Simulation summary

monoclinic zirconia (ZrO2) (space group No. 14) / r2SCAN meta-GGA / volume at 300 K 11.91 Å³/atom / density at 300 K 5.72 g/cm³ / static bulk modulus 180 GPa / heat capacity at constant pressure at 300 K 57.0 J/(mol K) / specific heat at 300 K 0.463 J/(g K) [experiment: volume = 11.74 Å³/atom (diffraction), density = 5.73 g/cm³ (monoclinic, free from Hf), bulk modulus = 187 GPa (single crystal, average of single-crystal elastic constants from Brillouin scattering), heat capacity = 56.19 J/(mol K) (298.15 K, evaluated compilation)]
orthorhombic Ni3Cu (space group No. 65) / r2SCAN meta-GGA / energy above hull 45 meV/atom / cohesive energy 4.42 eV/atom / states at Fermi level 0.98 per eV per atom / unenhanced Sommerfeld coefficient 9.24 mJ/(mol K²) / density 9.29 g/cm³
La6NiOs2Br3 (space group C2/m) / r2SCAN+rVV10 / energy above hull 0.0 meV/atom / cohesive energy 5.31 eV/atom / states at Fermi level 0.37 per eV per atom / unenhanced Sommerfeld coefficient 10.4 mJ/(mol K²) / density 7.25 g/cm³ / formation energy with spin-orbit coupling -0.960 eV/atom
trigonal CoAl5(10-10) (space group No. 164), 12.1 Å film / PBEsol+DMFT / electronic heat capacity coefficient γ 12.276 mJ/(mol K²)
triclinic Rh3Ga5 (space group No. 2) / r2SCAN meta-GGA / energy above hull 0.0 meV/atom / cohesive energy 4.45 eV/atom / states at Fermi level 0.24 per eV per atom / unenhanced Sommerfeld coefficient 4.48 mJ/(mol K²) / density 9.12 g/cm³
tetragonal ScAgSe2 (space group No. 113) / r2SCAN meta-GGA / lowest optical phonon at the zone centre (negative if imaginary) 38.97 cm⁻¹ / mean linear thermal expansion coefficient at 300 K 15.16 10⁻⁶/K / thermal expansion coefficient across the c axis at 300 K 28.30 10⁻⁶/K / thermal expansion coefficient along the c axis at 300 K -11.12 10⁻⁶/K / mean Grüneisen parameter at 300 K 1.651 / heat capacity at constant pressure at 300 K 98.04 J/(mol K)
hexagonal Y3NiGa3Sn2 (space group No. 189) / PBEsol+DMFT / electronic heat capacity coefficient γ 10.530 mJ/(mol K²)
Al2TiTe5 (space group C2/m) / PET-OMat, harmonic, on a structure that the potential relaxed and DFT didn't / ratio of the lowest phonon gap's upper edge to its lower (1 if there is no gap) by a learned potential 1.12 / zero-point energy by a learned potential 26.7 meV per atom / vibrational entropy at 298 K by a learned potential 332.8 J/(mol K)
VCoGe (space group Pnma), -1% biaxial strain in the (100) plane / PBEsol+DMFT / electronic heat capacity coefficient γ 3.783 mJ/(mol K²)
triclinic HfZr2CrC4 (space group No. 1), Cm order / PBEsol+DMFT / electronic heat capacity coefficient γ 44.456 mJ/(mol K²)
orthorhombic Mo5Co (space group No. 65) / PBEsol+DMFT / electronic heat capacity coefficient γ 42.210 mJ/(mol K²)
γ''-NbNi3 (space group I4/mmm) / PBEsol+DMFT / electronic heat capacity coefficient γ 4.472 mJ/(mol K²)
hexagonal Gd3Mg3HgGa2 (space group No. 189) / r2SCAN meta-GGA / energy above hull 0.0 meV/atom / cohesive energy 3.13 eV/atom / states at Fermi level 0.37 per eV per atom / unenhanced Sommerfeld coefficient 7.83 mJ/(mol K²) / density 6.95 g/cm³ / formation energy with spin-orbit coupling -0.553 eV/atom
orthorhombic ZrTi5Pd6 (space group No. 65) / r2SCAN meta-GGA / energy above hull 57 meV/atom / cohesive energy 5.02 eV/atom / states at Fermi level 0.86 per eV per atom / unenhanced Sommerfeld coefficient 24.5 mJ/(mol K²) / density 8.42 g/cm³
tetragonal MgPt9Al2 (space group No. 123) / r2SCAN meta-GGA / energy above hull 12 meV/atom / cohesive energy 5.69 eV/atom / states at Fermi level 0.73 per eV per atom / unenhanced Sommerfeld coefficient 20.6 mJ/(mol K²) / density 17.08 g/cm³ / formation energy with spin-orbit coupling -0.658 eV/atom
BaAg2O4 (space group I41/a) / r2SCAN meta-GGA / isochoric heat capacity (50 K) 32.9 J/(mol K) / isochoric heat capacity (100 K) 70.7 J/(mol K) / isochoric heat capacity (200 K) 117.6 J/(mol K) / isochoric heat capacity (298 K) 141.4 J/(mol K) / isochoric heat capacity (600 K) 164.5 J/(mol K) / isochoric heat capacity (1000 K) 170.8 J/(mol K)
orthorhombic BaSc4O6 (space group No. 63) / r2SCAN meta-GGA / energy above hull 139 meV/atom / cohesive energy 6.57 eV/atom / states at Fermi level 0.40 per eV per atom / unenhanced Sommerfeld coefficient 10.4 mJ/(mol K²) / density 4.95 g/cm³
tetragonal FeInTeO6 (space group No. 102) / r2SCAN+U / isochoric heat capacity (50 K) 18.9 J/(mol K) / isochoric heat capacity (100 K) 62.1 J/(mol K) / isochoric heat capacity (200 K) 128.7 J/(mol K) / isochoric heat capacity (298 K) 166.5 J/(mol K) / isochoric heat capacity (600 K) 206.1 J/(mol K) / isochoric heat capacity (1000 K) 217.8 J/(mol K)
tetragonal TiNbCo2 (space group No. 123) / r2SCAN meta-GGA / energy above hull 8 meV/atom / cohesive energy 5.40 eV/atom / states at Fermi level 0.67 per eV per atom / unenhanced Sommerfeld coefficient 6.32 mJ/(mol K²) / density 7.68 g/cm³
Mg3Pd4In (space group I4/mmm) / r2SCAN meta-GGA / energy above hull 4 meV/atom / cohesive energy 3.70 eV/atom / states at Fermi level 0.38 per eV per atom / unenhanced Sommerfeld coefficient 7.12 mJ/(mol K²) / density 7.88 g/cm³
Cu2Cr3SnS8 (space group R-3m) / r2SCAN meta-GGA / isochoric heat capacity (50 K) 56 J/(mol K) / isochoric heat capacity (100 K) 160 J/(mol K) / isochoric heat capacity (200 K) 274 J/(mol K) / isochoric heat capacity (298 K) 311 J/(mol K) / isochoric heat capacity (600 K) 339 J/(mol K) / isochoric heat capacity (1000 K) 346 J/(mol K)
orthorhombic Nb3Ni (space group No. 65) / r2SCAN meta-GGA / energy above hull 66 meV/atom / cohesive energy 6.05 eV/atom / states at Fermi level 0.81 per eV per atom / unenhanced Sommerfeld coefficient 7.60 mJ/(mol K²) / density 8.72 g/cm³
LaCo4Sn6 (space group I-42m) / r2SCAN meta-GGA / energy above hull 63 meV/atom / cohesive energy 4.00 eV/atom / states at Fermi level 0.47 per eV per atom / unenhanced Sommerfeld coefficient 12.3 mJ/(mol K²) / density 8.49 g/cm³ / formation energy with spin-orbit coupling -0.141 eV/atom
monoclinic AgHfO(PO4) (space group No. 15) / r2SCAN meta-GGA / isochoric heat capacity (50 K) 36.8 J/(mol K) / isochoric heat capacity (100 K) 72.0 J/(mol K) / isochoric heat capacity (200 K) 116.0 J/(mol K) / isochoric heat capacity (298 K) 142.4 J/(mol K) / isochoric heat capacity (600 K) 177.6 J/(mol K) / isochoric heat capacity (1000 K) 190.4 J/(mol K)
monoclinic Sr4Ag5Zn2 (space group No. 10) / r2SCAN meta-GGA / energy above hull 52 meV/atom / cohesive energy 2.45 eV/atom / states at Fermi level 0.47 per eV per atom / unenhanced Sommerfeld coefficient 12.2 mJ/(mol K²) / density 5.73 g/cm³
hexagonal CaPd6In (space group No. 187) / r2SCAN meta-GGA / energy above hull 52 meV/atom / cohesive energy 4.12 eV/atom / states at Fermi level 0.67 per eV per atom / unenhanced Sommerfeld coefficient 12.72 mJ/(mol K²) / density 9.95 g/cm³
tetragonal Ba3Cu2Zn (space group No. 123) / r2SCAN meta-GGA / energy above hull 127 meV/atom / cohesive energy 2.53 eV/atom / states at Fermi level 0.95 per eV per atom / unenhanced Sommerfeld coefficient 13.38 mJ/(mol K²) / density 5.32 g/cm³
Hf4MoWPb2 (space group P4/mmm) / PBEsol+DMFT / electronic heat capacity coefficient γ 10.096 mJ/(mol K²)
tetragonal BaNiPdP4 (space group No. 119) / PBEsol+DMFT / electronic heat capacity coefficient γ 5.705 mJ/(mol K²)
NiSb3 IMC / r2SCAN meta-GGA / volume change on forming from the elements -7.99 % / heat of formation -50.60 kJ/mol / energy above competing phases 5.84 kJ/mol / Young's modulus 100.600 GPa / bulk modulus 79.3 GPa / shear modulus 39.0 GPa
trigonal HfTiCAs (space group No. 164) / r2SCAN meta-GGA / energy above hull 45 meV/atom / cohesive energy 6.41 eV/atom / states at Fermi level 0.60 per eV per atom / unenhanced Sommerfeld coefficient 5.68 mJ/(mol K²) / density 8.92 g/cm³ / formation energy with spin-orbit coupling -1.031 eV/atom
orthorhombic SrLaAuSe2S (space group No. 63) / r2SCAN+rVV10 / isochoric heat capacity (50 K) 68.4 J/(mol K) / isochoric heat capacity (100 K) 113.4 J/(mol K) / isochoric heat capacity (200 K) 138.6 J/(mol K) / isochoric heat capacity (298 K) 144.6 J/(mol K) / isochoric heat capacity (600 K) 148.2 J/(mol K) / isochoric heat capacity (1000 K) 149.4 J/(mol K)